crystal & space group & method & result & lab value \\
\hline
CaAlCmO4 & I4mm & HSE06 & computed minimum vertical gap between the valence and conduction bands 4.80 eV; bandgap calculated with spin–orbit coupling (SOC) 4.39 eV & - \\
Ca3RuN3 & No. 63 & r²SCAN & G 57.2 GPa; elastic modulus (E) 143 GPa; Poisson's ratio 0.25; crystallographic density Dx 4.00 g/cm^3; B 94.9 GPa; universal anisotropy index A^U 0.21 & - \\
CaC2 & I4/mmm & revPBE & V/N 16.7 Å³/atom & CaC2 (P-1): volume 16.32 Å³/atom (diffraction) \\
Cu2CdI3Br & No. 8 & r2SCAN+rVV10 shifted to the HSE06 gap & long-wavelength index of refraction 2.17; high-frequency dielectric constant 4.70; refractive index at a wavelength of 589 nm 2.29; static electronic birefringence 0.033; Δn at 589 nm 0.046; absorption threshold for vertical transitions at α = 1 μm⁻¹ 2.45 eV & - \\